First-principles data

We ran r2SCAN on La2B4O9 (space group P-1) and found that its band gap pressure coefficient is 49.2 meV/GPa, its calculated band gap volume deformation potential is -6.76 eV, its calculated dE_g^dir/d ln V is -6.60 eV and its bulk modulus of elasticity is 137 GPa.
We ran r2SCAN+rVV10 on MgBe₂Te₃ (space group Cc) and found that its mass-specific isochoric heat capacity at 298 K is 0.308 J g⁻¹ K⁻¹.
When tantalum digermanide (space group I4/mmm) is calculated with HISS+SOC (remark: without LO-TO splitting), the highest phonon wavenumber at q = 0 (without LO–TO splitting) is 235 cm-1.
When Ca₂Pt₄Ga₃ (space group Cmce) is calculated with r2SCAN, the calculated VBM–CBM gap is 0.00 eV.
When Cu2As2O7 (space group C2/m) is calculated with r2SCAN+U, the mean atomic volume is 12.3 A^3/atom. Experiment gives Cu2As2O7 (C2/c) a volume of 12.40 Å³/atom (293 K, diffraction).
When the 121Sb Mössbauer spectrum of Cs₂NaYSb₂ (space group Ibam) is calculated with r2SCAN+rVV10, the δIS (Sb, rel. to InSb) is 1.18 mm/s, the quadrupole coupling eQV_zz at the Sb site is -4.38 mm/s, the electric field gradient Vzz at Sb is 9.99 ×10²¹ V/m² and the Sb quadrupolar asymmetry parameter ηQ is 0.24.
We ran rSCAN on Mn₂CoSi (space group F4̄3m) and found that its E_f is -0.21 eV per atom.
When tetragonal double perovskite barium holmium tantalate is calculated with r2SCAN (remark: 4f moments left out), the magnetic moment is 0.00 Bohr magnetons per atom.
We ran G0W0@r2SCAN on LiTlBa₂Mg₄Cr₂O₈(PO₄)₄ (space group R3) and found that its calculated fundamental band gap from G₀W₀ is 5.17 eV.
We ran HSE06 on TiRu6Si5 (space group Cmmm) (+0.5% uniaxial strain along [010]) and found that its calculated VBM–CBM gap is 0.00 eV.
When Zr₂Se₃ (space group Cc) is calculated with r2SCAN, the E_f is -1.59 eV per atom.
We ran r2SCAN+U on YCo₄Au₃O₁₂ (space group Im3̄) and found that its band gap pressure coefficient is 4.8 meV/GPa, its calculated band gap volume deformation potential is -1.13 eV, its calculated dE_g^dir/d ln V is -0.99 eV and its bulk modulus of elasticity is 238 GPa.
When AgCu₈ (space group P3̄1m) is calculated with MVS, the calculated VBM–CBM gap is 0.00 eV.
When KCeAgSe₃ (space group P2₁/m) is calculated with r2SCAN+rVV10, the electron density-of-states effective mass is 34 m0, the electron effective density of states (Nc) at 300 K is 5e+21 per cm³, the ΔE to next CB is 0.00 eV, the hole eff. mass is 1.4 m0, the hole DOS mass mdh is 4.0 m0 and the effective density of states in the valence band at 300 K is 2e+20 per cm³.
When Ca₃Cd (space group Cmcm) is calculated with r2SCAN, the mean atomic volume is 36.4 A^3/atom.
When a NbIr₃ (100) (Pm3̄m)/BaZrO₃ (100) (Pm3̄m) stack is calculated with r2SCAN+rVV10, the d_min (film–substrate) is 2.11 Å and the interface dipole is 2.08 eV.
We ran r2SCAN on Tl₂MnCr₂Se₆ (space group C2/m) and found that its E_f is -0.72 eV per atom.
We ran PET-OMat-S (machine-learned potential) on CoCu (space group Pmma) (P = 20 GPa) and found that its Voigt–Reuss–Hill shear modulus is 80.78 GPa, its polycrystalline Young's modulus (Hill) is 219.6 GPa, its Poisson's ratio (Voigt–Reuss–Hill average) is 0.359, its aggregate compressional wave velocity VP is 6.118 km s⁻¹, its S-wave velocity of the polycrystalline material is 2.869 km s⁻¹ and its elastic-constant Debye temperature TD is 441.0 K.
When SrTaSbO₆ (space group P3̄1c) is calculated with r2SCAN, the conduction-band Fröhlich electron–phonon coupling constant is 3.49, the polaron binding energy E_pol (electron) is 213 meV and the mean LO phonon frequency ωLO is 62 meV.
We ran r2SCAN on elpasolite Cs₂NaBiF₆ (space group Fm3̄m) and found that its average phonon frequency of the Cs atoms is 61 cm-1, its average phonon frequency of the Na atoms is 198 cm-1, its average phonon frequency of the Bi atoms is 108 cm-1 and its average phonon frequency of the F atoms is 191 cm-1.
When yttrium platinum bismuth (space group F4̄3m) is calculated with r2SCAN, with independent particles, the imaginary refractive index k of the film at 365 nm is 1.76 and the thin-film refractive index (n) at λ = 365 nm is 2.49.
We ran r2SCAN+SOC on BaSmCuS₃ (space group Cmcm) and found that its σaa/τ at zero doping and T = 900 K is 0.0024 ×10¹⁸ per Ω m s, its undoped electrical conductivity over relaxation time along the b axis at 900 K is 0.00097 ×10¹⁸ per Ω m s and its intrinsic σ/τ along c at 900 K is 0.00095 ×10¹⁸ per Ω m s.
When Pd₂PtBi (space group Pmma) is calculated with r2SCAN, the mean atomic volume is 17.5 A^3/atom.
When an O self-interstitial in orthorhombic inverse perovskite Ca₃SiO (space group Pnma) (in the growth environment that most promotes this defect) is calculated with r2SCAN with HSE06 band edges (remark: further charges may be stable), the defect formation energy at the valence band maximum (q = 0) is 1.84 eV.